Simulation summary

## monoclinic RuBiSr₂O₆ (C2/m, #12)
HSE06 results
theoretical E_g: 1.28 eV

## orthorhombic SrGeSe₂ (Pmc2₁, #26)
an optimally tuned hybrid with spin-orbit coupling results
theoretical E_g: 1.24 eV

## L21 SnPd₂Zr
HSE06 results
theoretical E_g: 0.00 eV

## Zn2(AsO4)(OH) (Pnnm)
HSE06 results
theoretical E_g: 4.18 eV

## orthorhombic InFe₂Y₂ (Cmmm, #65)
PBEsol+DMFT results
theoretical E_g: 0.00 eV

## trigonal VIrPdO₆ (P-31c, #163)
HSE06 results
theoretical E_g: 0.82 eV

## monoclinic Sc₂S₃ (C2/m, #12)
HSE06 results
theoretical E_g: 1.92 eV
measured: Sc2S3 (Fddd): band gap 2.8 eV

## monoclinic Bi₄Al₂Ba₃ (C2/m, #12)
PBEsol results
theoretical E_g: 0.00 eV

## Sn(Se₁₋ₓOₓ)₂ (x = 0.076) (P-3m1, #164), random-alloy phase
HSE06 results
theoretical E_g: 1.40 eV

## monoclinic YSb₃S₆ (P2₁/m, #11)
HSE06 results
theoretical E_g: 1.59 eV

## monoclinic TlKAs₂ (Pm, #6)
HSE06 results
theoretical E_g: 0.00 eV

## triclinic Hf₇RuP₁₆O₅₆ (P1, #1)
HSE06 results
theoretical E_g: 2.29 eV

## trigonal Zn₂In₂MgSr (P-3m1, #164)
r2SCAN results
theoretical E_g: 0.00 eV

## Na2Hf2SnSe6 (C2/m)
r2SCAN+rVV10 results
theoretical E_g: 1.38 eV

## monoclinic ReRb₃Br₂F₆ (C2/m, #12)
HSE06 results
theoretical E_g: 1.49 eV

## monoclinic MoTa₂Ge₂Si₄ (C2, #5), under 6 GPa pressure
WC results
theoretical E_g: 0.00 eV

## tetragonal IrRuBaAs₂ (I-4m2, #119), (100) face, thickness t = 8.2 Å
HSE06 results
theoretical E_g: 0.00 eV

## monoclinic GeCl₂Br₂ (C2/c, #15), under 4.5 GPa pressure
MVS results
theoretical E_g: 4.22 eV

## tetragonal Ga₂MgSe₄ (I-42m, #121), with the lattice vectors of MgAl₂Se₄
LDA results
theoretical E_g: 1.05 eV
measured: unstrained Ga2MgSe4 (defect chalcopyrite-like, tetragonal, I-4): band gap 2.96 eV (powder, 300 K, UV-Vis-NIR diffuse reflectance)

## cubic AlSc₄LiSe₈ (F-43m, #216)
G0W0 with spin-orbit coupling results
theoretical E_g: 1.95 eV

## tetragonal Ga₄MnBeSe₈ (P-4, #81)
r2SCAN results
theoretical E_g: 2.08 eV

## trigonal VGaCsF₆ (P312, #149)
HSE06 results
theoretical E_g: 3.10 eV

## CaNbO2N (P21/c)
HSE06 results
theoretical E_g: 1.78 eV
measured: CaNbO2N (Pnma): optical gap 1.9 eV (powder, diffuse reflectance onset)

## InAl3As2Sb2 (R3m)
LDA results
theoretical E_g: 0.48 eV

## Sr2Ni5Zn5 (Pmmm)
r2SCAN results
theoretical E_g: 0.00 eV

## tetragonal In₂AuAgTe₄ (P-42m, #111)
r2SCAN results
theoretical E_g: 0.75 eV

## monoclinic PbLi₂GeSe₃S (Cm, #8)
evGW@r2SCAN results
remark: doubtful: the result may have an error that comes from the set-up or the analysis
theoretical E_g: 2.60 eV

## orthorhombic CdDyCsS₃ (Cmcm, #63)
HSE06 results
remark: 4f levels left out
theoretical E_g: 3.73 eV

## LaCeN2 (R-3m)
HSE06 results
theoretical E_g: 0.00 eV

## Mn(SO4)2 (R3)
HSE06 results
theoretical E_g: 1.82 eV

## InScGe2O7 (C2/m)
HSE06 results
theoretical E_g: 4.74 eV

## tetragonal In₅Ru₄Fe (P4/mmm, #123)
PBEsol+SOC results
theoretical E_g: 0.00 eV